{"formula": "NiRuSe4", "sg": "P21/c", "xc": "r²SCAN", "heat capacity at constant volume (50 K) [J/(mol K)]": 30.0, "heat capacity at constant volume (100 K) [J/(mol K)]": 87.0, "heat capacity at constant volume (200 K) [J/(mol K)]": 129.0, "heat capacity at constant volume (298 K) [J/(mol K)]": 139.8, "heat capacity at constant volume (600 K) [J/(mol K)]": 147.0, "heat capacity at constant volume (1000 K) [J/(mol K)]": 148.8}
{"formula": "K2BiInI6", "sg": "R3", "xc": "r2SCAN+rVV10", "heat capacity at constant volume (50 K) [J/(mol K)]": 181, "heat capacity at constant volume (100 K) [J/(mol K)]": 228, "heat capacity at constant volume (200 K) [J/(mol K)]": 244, "heat capacity at constant volume (298 K) [J/(mol K)]": 247, "heat capacity at constant volume (600 K) [J/(mol K)]": 249, "heat capacity at constant volume (1000 K) [J/(mol K)]": 249}
{"formula": "MgSn2Se4", "sg": "C2/m", "xc": "r2SCAN+rVV10", "heat capacity at constant volume (50 K) [J/(mol K)]": 76.3, "heat capacity at constant volume (100 K) [J/(mol K)]": 130.9, "heat capacity at constant volume (200 K) [J/(mol K)]": 161.0, "heat capacity at constant volume (298 K) [J/(mol K)]": 168.0, "heat capacity at constant volume (600 K) [J/(mol K)]": 172.9, "heat capacity at constant volume (1000 K) [J/(mol K)]": 174.3}
{"formula": "LaRu2As2", "sg": "I4/mmm", "xc": "r²SCAN", "heat capacity at constant volume (50 K) [J/(mol K)]": 41.0, "heat capacity at constant volume (100 K) [J/(mol K)]": 80.0, "heat capacity at constant volume (200 K) [J/(mol K)]": 109.5, "heat capacity at constant volume (298 K) [J/(mol K)]": 117.0, "heat capacity at constant volume (600 K) [J/(mol K)]": 123.0, "heat capacity at constant volume (1000 K) [J/(mol K)]": 124.0}
{"formula": "PdGeTeS2", "sg": "C2/m", "xc": "r2SCAN+rVV10", "heat capacity at constant volume (50 K) [J/(mol K)]": 37.0, "heat capacity at constant volume (100 K) [J/(mol K)]": 71.5, "heat capacity at constant volume (200 K) [J/(mol K)]": 103.5, "heat capacity at constant volume (298 K) [J/(mol K)]": 114.0, "heat capacity at constant volume (600 K) [J/(mol K)]": 122.0, "heat capacity at constant volume (1000 K) [J/(mol K)]": 123.5}
{"formula": "HgAs2", "sg": "P-3m1", "xc": "r2SCAN+rVV10", "heat capacity at constant volume (50 K) [J/(mol K)]": 41.4, "heat capacity at constant volume (100 K) [J/(mol K)]": 56.4, "heat capacity at constant volume (200 K) [J/(mol K)]": 68.4, "heat capacity at constant volume (298 K) [J/(mol K)]": 71.7, "heat capacity at constant volume (600 K) [J/(mol K)]": 74.1, "heat capacity at constant volume (1000 K) [J/(mol K)]": 74.4}
{"formula": "YbCd", "sg": "Pm-3m", "xc": "r²SCAN", "heat capacity at constant volume (50 K) [J/(mol K)]": 33.4, "heat capacity at constant volume (100 K) [J/(mol K)]": 44.8, "heat capacity at constant volume (200 K) [J/(mol K)]": 48.6, "heat capacity at constant volume (298 K) [J/(mol K)]": 49.2, "heat capacity at constant volume (600 K) [J/(mol K)]": 49.8, "heat capacity at constant volume (1000 K) [J/(mol K)]": 49.8}
{"formula": "monazite-type praseodymium(III) phosphate (PrPO4)", "xc": "r²SCAN", "heat capacity at constant volume (50 K) [J/(mol K)]": 16.2, "heat capacity at constant volume (100 K) [J/(mol K)]": 44.4, "heat capacity at constant volume (200 K) [J/(mol K)]": 79.2, "heat capacity at constant volume (298 K) [J/(mol K)]": 100.2, "heat capacity at constant volume (600 K) [J/(mol K)]": 130.2, "heat capacity at constant volume (1000 K) [J/(mol K)]": 141.6, "experiment": "heat capacity 106 J/(mol K) (298 K, low-temperature calorimetry)"}
{"formula": "LaIn(AsO4)2", "sg": "I-4", "xc": "r²SCAN", "heat capacity at constant volume (50 K) [J/(mol K)]": 40, "heat capacity at constant volume (100 K) [J/(mol K)]": 98, "heat capacity at constant volume (200 K) [J/(mol K)]": 178, "heat capacity at constant volume (298 K) [J/(mol K)]": 222, "heat capacity at constant volume (600 K) [J/(mol K)]": 274, "heat capacity at constant volume (1000 K) [J/(mol K)]": 289}
{"formula": "CaSc2VO6", "sg": "P1", "xc": "r2SCAN+U", "heat capacity at constant volume (50 K) [J/(mol K)]": 17, "heat capacity at constant volume (100 K) [J/(mol K)]": 65, "heat capacity at constant volume (200 K) [J/(mol K)]": 149, "heat capacity at constant volume (298 K) [J/(mol K)]": 191, "heat capacity at constant volume (600 K) [J/(mol K)]": 232, "heat capacity at constant volume (1000 K) [J/(mol K)]": 243}
{"formula": "C40 NbSi2", "sg": "P6222", "xc": "r²SCAN", "heat capacity at constant volume (50 K) [J/(mol K)]": 4.8, "heat capacity at constant volume (100 K) [J/(mol K)]": 26.4, "heat capacity at constant volume (200 K) [J/(mol K)]": 54.6, "heat capacity at constant volume (298 K) [J/(mol K)]": 64.5, "heat capacity at constant volume (600 K) [J/(mol K)]": 72.0, "heat capacity at constant volume (1000 K) [J/(mol K)]": 73.8, "experiment": "heat capacity 64.6 J/(mol K) (298.15 K)"}
{"formula": "Ga(SO4)F", "sg": "P-1", "xc": "r²SCAN", "heat capacity at constant volume (50 K) [J/(mol K)]": 15.4, "heat capacity at constant volume (100 K) [J/(mol K)]": 46.2, "heat capacity at constant volume (200 K) [J/(mol K)]": 89.6, "heat capacity at constant volume (298 K) [J/(mol K)]": 114.8, "heat capacity at constant volume (600 K) [J/(mol K)]": 150.5, "heat capacity at constant volume (1000 K) [J/(mol K)]": 164.5}
{"formula": "Na4BiIn3S8", "sg": "R-3m", "xc": "r²SCAN", "heat capacity at constant volume (50 K) [J/(mol K)]": 110, "heat capacity at constant volume (100 K) [J/(mol K)]": 248, "heat capacity at constant volume (200 K) [J/(mol K)]": 349, "heat capacity at constant volume (298 K) [J/(mol K)]": 374, "heat capacity at constant volume (600 K) [J/(mol K)]": 392, "heat capacity at constant volume (1000 K) [J/(mol K)]": 397}
{"formula": "alpha-N", "sg": "Pa-3", "xc": "r2SCAN+rVV10", "heat capacity at constant volume (50 K) [k_B per atom]": 1.91, "heat capacity at constant volume (100 K) [k_B per atom]": 2.33, "heat capacity at constant volume (200 K) [k_B per atom]": 2.45, "heat capacity at constant volume (298 K) [k_B per atom]": 2.48, "heat capacity at constant volume (600 K) [k_B per atom]": 2.55, "heat capacity at constant volume (1000 K) [k_B per atom]": 2.69}
{"formula": "NiCr2S4", "sg": "C2/m", "xc": "r²SCAN", "heat capacity at constant volume (50 K) [J/(mol K)]": 22.4, "heat capacity at constant volume (100 K) [J/(mol K)]": 74.9, "heat capacity at constant volume (200 K) [J/(mol K)]": 134.4, "heat capacity at constant volume (298 K) [J/(mol K)]": 154.0, "heat capacity at constant volume (600 K) [J/(mol K)]": 169.4, "heat capacity at constant volume (1000 K) [J/(mol K)]": 172.9}
{"formula": "Ba3Bi2", "sg": "P-3m1", "xc": "r2SCAN+rVV10", "heat capacity at constant volume (50 K) [J/(mol K)]": 91.0, "heat capacity at constant volume (100 K) [J/(mol K)]": 114.5, "heat capacity at constant volume (200 K) [J/(mol K)]": 122.0, "heat capacity at constant volume (298 K) [J/(mol K)]": 123.5, "heat capacity at constant volume (600 K) [J/(mol K)]": 124.5, "heat capacity at constant volume (1000 K) [J/(mol K)]": 124.5}
{"formula": "LaZrF7", "sg": "P2_1", "xc": "r²SCAN", "heat capacity at constant volume (50 K) [J/(mol K)]": 54.0, "heat capacity at constant volume (100 K) [J/(mol K)]": 113.4, "heat capacity at constant volume (200 K) [J/(mol K)]": 171.0, "heat capacity at constant volume (298 K) [J/(mol K)]": 194.4, "heat capacity at constant volume (600 K) [J/(mol K)]": 216.0, "heat capacity at constant volume (1000 K) [J/(mol K)]": 221.4}
{"formula": "TiFeRuGe", "sg": "F-43m", "xc": "r²SCAN", "heat capacity at constant volume (50 K) [J/(mol K)]": 10.8, "heat capacity at constant volume (100 K) [J/(mol K)]": 45.6, "heat capacity at constant volume (200 K) [J/(mol K)]": 79.6, "heat capacity at constant volume (298 K) [J/(mol K)]": 90.0, "heat capacity at constant volume (600 K) [J/(mol K)]": 97.2, "heat capacity at constant volume (1000 K) [J/(mol K)]": 98.8}
{"formula": "SrGe2O5", "sg": "Cmce", "xc": "r²SCAN", "heat capacity at constant volume (50 K) [J/(mol K)]": 23.2, "heat capacity at constant volume (100 K) [J/(mol K)]": 60.0, "heat capacity at constant volume (200 K) [J/(mol K)]": 114.4, "heat capacity at constant volume (298 K) [J/(mol K)]": 146.4, "heat capacity at constant volume (600 K) [J/(mol K)]": 182.4, "heat capacity at constant volume (1000 K) [J/(mol K)]": 192.8}
{"formula": "12R-Ba4CeMn3O12", "xc": "r2SCAN+U", "heat capacity at constant volume (50 K) [J/(mol K)]": 88, "heat capacity at constant volume (100 K) [J/(mol K)]": 192, "heat capacity at constant volume (200 K) [J/(mol K)]": 330, "heat capacity at constant volume (298 K) [J/(mol K)]": 400, "heat capacity at constant volume (600 K) [J/(mol K)]": 470, "heat capacity at constant volume (1000 K) [J/(mol K)]": 488}
{"formula": "cesium hexafluorotitanate(IV) (Cs2TiF6)", "sg": "P-3m1", "xc": "r²SCAN", "heat capacity at constant volume (50 K) [J/(mol K)]": 74.7, "heat capacity at constant volume (100 K) [J/(mol K)]": 122.4, "heat capacity at constant volume (200 K) [J/(mol K)]": 171.9, "heat capacity at constant volume (298 K) [J/(mol K)]": 194.4, "heat capacity at constant volume (600 K) [J/(mol K)]": 216.0, "heat capacity at constant volume (1000 K) [J/(mol K)]": 221.4}
{"formula": "ordered BaI1.5Br0.5", "sg": "C2/m", "xc": "r2SCAN+rVV10", "heat capacity at constant volume (50 K) [J/(mol K)]": 51.3, "heat capacity at constant volume (100 K) [J/(mol K)]": 67.2, "heat capacity at constant volume (200 K) [J/(mol K)]": 72.9, "heat capacity at constant volume (298 K) [J/(mol K)]": 73.8, "heat capacity at constant volume (600 K) [J/(mol K)]": 74.7, "heat capacity at constant volume (1000 K) [J/(mol K)]": 74.7}
{"formula": "ordered Hg0.5Cd0.5Te", "sg": "Cm", "xc": "r2SCAN+rVV10", "heat capacity at constant volume (50 K) [J/(mol K)]": 28.8, "heat capacity at constant volume (100 K) [J/(mol K)]": 41.8, "heat capacity at constant volume (200 K) [J/(mol K)]": 47.6, "heat capacity at constant volume (298 K) [J/(mol K)]": 48.8, "heat capacity at constant volume (600 K) [J/(mol K)]": 49.6, "heat capacity at constant volume (1000 K) [J/(mol K)]": 49.8}
{"formula": "AgMn2InS4", "sg": "I-42m", "xc": "r²SCAN", "heat capacity at constant volume (50 K) [J/(mol K)]": 63.2, "heat capacity at constant volume (100 K) [J/(mol K)]": 114.4, "heat capacity at constant volume (200 K) [J/(mol K)]": 166.4, "heat capacity at constant volume (298 K) [J/(mol K)]": 183.2, "heat capacity at constant volume (600 K) [J/(mol K)]": 195.2, "heat capacity at constant volume (1000 K) [J/(mol K)]": 197.6}
{"formula": "L12 NbRu3", "sg": "Pm-3m", "xc": "r²SCAN", "heat capacity at constant volume (50 K) [J/(mol K)]": 27.2, "heat capacity at constant volume (100 K) [J/(mol K)]": 67.2, "heat capacity at constant volume (200 K) [J/(mol K)]": 89.6, "heat capacity at constant volume (298 K) [J/(mol K)]": 95.2, "heat capacity at constant volume (600 K) [J/(mol K)]": 98.4, "heat capacity at constant volume (1000 K) [J/(mol K)]": 99.2}
{"formula": "NaScP2S6", "sg": "Fdd2", "xc": "r²SCAN", "heat capacity at constant volume (50 K) [J/(mol K)]": 54, "heat capacity at constant volume (100 K) [J/(mol K)]": 117, "heat capacity at constant volume (200 K) [J/(mol K)]": 183, "heat capacity at constant volume (298 K) [J/(mol K)]": 212, "heat capacity at constant volume (600 K) [J/(mol K)]": 238, "heat capacity at constant volume (1000 K) [J/(mol K)]": 245}
{"formula": "SnSbBS4", "sg": "P21", "xc": "r2SCAN+rVV10", "heat capacity at constant volume (50 K) [J/(mol K)]": 52.5, "heat capacity at constant volume (100 K) [J/(mol K)]": 93.1, "heat capacity at constant volume (200 K) [J/(mol K)]": 131.6, "heat capacity at constant volume (298 K) [J/(mol K)]": 148.4, "heat capacity at constant volume (600 K) [J/(mol K)]": 165.9, "heat capacity at constant volume (1000 K) [J/(mol K)]": 170.8}
{"formula": "Hf2TiPt4Sb4", "sg": "I-42m", "xc": "r²SCAN", "heat capacity at constant volume (50 K) [J/(mol K)]": 96, "heat capacity at constant volume (100 K) [J/(mol K)]": 194, "heat capacity at constant volume (200 K) [J/(mol K)]": 249, "heat capacity at constant volume (298 K) [J/(mol K)]": 262, "heat capacity at constant volume (600 K) [J/(mol K)]": 272, "heat capacity at constant volume (1000 K) [J/(mol K)]": 273}
{"formula": "MgGeF4", "sg": "C2", "xc": "r2SCAN+rVV10", "heat capacity at constant volume (50 K) [J/(mol K)]": 27.6, "heat capacity at constant volume (100 K) [J/(mol K)]": 61.8, "heat capacity at constant volume (200 K) [J/(mol K)]": 105.6, "heat capacity at constant volume (298 K) [J/(mol K)]": 125.4, "heat capacity at constant volume (600 K) [J/(mol K)]": 142.8, "heat capacity at constant volume (1000 K) [J/(mol K)]": 147.0}
{"formula": "GdCo3B2", "sg": "P6/mmm", "xc": "r²SCAN", "heat capacity at constant volume (50 K) [J/(mol K)]": 19.2, "heat capacity at constant volume (100 K) [J/(mol K)]": 56.4, "heat capacity at constant volume (200 K) [J/(mol K)]": 101.4, "heat capacity at constant volume (298 K) [J/(mol K)]": 122.4, "heat capacity at constant volume (600 K) [J/(mol K)]": 141.6, "heat capacity at constant volume (1000 K) [J/(mol K)]": 146.4}
{"formula": "4H-SiC", "sg": "P63mc", "xc": "r²SCAN", "heat capacity at constant volume (50 K) [J/(mol K)]": 0.4, "heat capacity at constant volume (100 K) [J/(mol K)]": 4.2, "heat capacity at constant volume (200 K) [J/(mol K)]": 16.0, "heat capacity at constant volume (298 K) [J/(mol K)]": 26.4, "heat capacity at constant volume (600 K) [J/(mol K)]": 41.4, "heat capacity at constant volume (1000 K) [J/(mol K)]": 46.6, "experiment": "heat capacity 27.6 J/(mol K) (4H, 298 K)"}
{"formula": "NdBr3", "sg": "Cmcm", "xc": "r2SCAN+rVV10", "heat capacity at constant volume (50 K) [J/(mol K)]": 46.8, "heat capacity at constant volume (100 K) [J/(mol K)]": 79.2, "heat capacity at constant volume (200 K) [J/(mol K)]": 94.0, "heat capacity at constant volume (298 K) [J/(mol K)]": 97.2, "heat capacity at constant volume (600 K) [J/(mol K)]": 99.2, "heat capacity at constant volume (1000 K) [J/(mol K)]": 99.6, "experiment": "heat capacity 99.1 J/(mol K) (298.15 K)"}